{"compound": "AlKSe2", "space_group": "I-42d", "method": "MACE-MPA-0+D3(BJ) (machine-learned potential)", "volume [Å³ per atom]": 27.6}
{"compound": "Ba2LaAg", "space_group": "P4mm", "method": "r2SCAN", "volume [Å³ per atom]": 43.0}
{"compound": "ErGa4Ti2", "space_group": "I4/mmm", "observed": "volume = 17.57 Å³/atom (diffraction)", "method": "r2SCAN", "volume [Å³ per atom]": 17.4}
{"compound": "Cu4GaSc5", "space_group": "P4/mmm", "method": "r2SCAN", "volume [Å³ per atom]": 17.3}
{"compound": "CNpO5Rb", "space_group": "Pmn21", "method": "r2SCAN+U", "volume [Å³ per atom]": 17.8}
{"compound": "Au2PtY", "space_group": "I4/mmm", "method": "r2SCAN", "volume [Å³ per atom]": 18.8}
{"compound": "InMoO6", "space_group": "P-1", "method": "r2SCAN+rVV10", "volume [Å³ per atom]": 14.6}
{"compound": "Sr17Ta10S42", "space_group": "P1", "method": "r2SCAN+rVV10", "volume [Å³ per atom]": 25.7}
{"compound": "huntite-type B4CeFe3O12", "method": "r2SCAN+U", "volume [Å³ per atom]": 10.2}
{"compound": "Bi2O6PdSr", "space_group": "R3", "method": "PBEsol", "volume [Å³ per atom]": 14.8}
{"compound": "Al6NiRh5", "space_group": "Immm", "method": "r2SCAN", "volume [Å³ per atom]": 13.0}
{"compound": "Zr5O3", "space_group": "P21", "method": "r2SCAN", "volume [Å³ per atom]": 15.2}
{"compound": "SrAg2SnS4", "space_group": "I222", "method": "r2SCAN+rVV10", "volume [Å³ per atom]": 23.5}
{"compound": "Nb2O15Sr4Ti3", "space_group": "R-3m", "method": "HSE06", "volume [Å³ per atom]": 12.5}
{"compound": "SbTe2F6", "space_group": "P-1", "observed": "volume = 19.62 Å³/atom (diffraction)", "method": "HSE06+D3", "volume [Å³ per atom]": 18.7}
{"compound": "AgBr4LiPb", "space_group": "Imma", "method": "r2SCAN+rVV10", "volume [Å³ per atom]": 29.2}
{"compound": "Li2Fe(PO4)2", "space_group": "P-1", "method": "r2SCAN+U", "volume [Å³ per atom]": 11.0}
{"compound": "CuTe8Zr4", "space_group": "F-43m", "method": "r2SCAN+rVV10", "volume [Å³ per atom]": 29.8}
{"compound": "CdSnPAs", "space_group": "I212121", "system": "-2% biaxial strain in the (100) plane", "method": "r2SCAN+D3(BJ)-ATM", "volume [Å³ per atom]": 26.1}
{"compound": "Br5Cs3Cu", "space_group": "Ibam", "method": "r2SCAN+rVV10", "volume [Å³ per atom]": 37.7}
{"compound": "CLiSc", "space_group": "F-43m", "method": "SCAN", "volume [Å³ per atom]": 12.4}
{"compound": "F6HgNa3", "space_group": "R3", "method": "r2SCAN+D3(BJ)-ATM", "volume [Å³ per atom]": 14.1}
{"compound": "Cd2Si2As3P", "space_group": "C2", "method": "HSE06", "volume [Å³ per atom]": 23.2}
{"compound": "F6Fr2Mo", "space_group": "I4/mmm", "method": "r2SCAN+U", "volume [Å³ per atom]": 22.4}
{"compound": "Br5Na2STa", "space_group": "I4mm", "method": "PET-OMat-S+D3(BJ) (machine-learned potential)", "volume [Å³ per atom]": 29.5}
{"compound": "Ni3RuY2", "space_group": "R-3m", "method": "r2SCAN", "volume [Å³ per atom]": 15.7}
{"compound": "1T-tantalum disulfide", "space_group": "P-3m1", "system": "[11-20] axis strained uniaxially by +2%", "observed": "unstrained TaS2 (Fmm2): volume = 35.06 Å³/atom (diffraction)", "method": "r2SCAN+D3(BJ)", "volume [Å³ per atom]": 19.5}
{"compound": "wurtzite ZnO", "space_group": "P63mc", "observed": "volume = 11.80 Å³/atom (diffraction)", "method": "optB86b-vdW", "volume [Å³ per atom]": 12.0}
{"compound": "L12 Ni3Pt", "system": "[110] axis strained uniaxially by +1.5%", "method": "r2SCAN", "volume [Å³ per atom]": 12.0}
{"compound": "KB6", "space_group": "Pm-3m", "method": "r2SCAN", "volume [Å³ per atom]": 10.7}
{"compound": "Ag2CuNiO4", "space_group": "P2/m", "method": "r2SCAN+U", "volume [Å³ per atom]": 11.6}
{"compound": "ordered SnS0.25Se0.75", "space_group": "C2/m", "system": "[001] axis strained uniaxially by -2.4%", "method": "PET-MAD-S 1.6 (machine-learned potential)", "volume [Å³ per atom]": 26.5}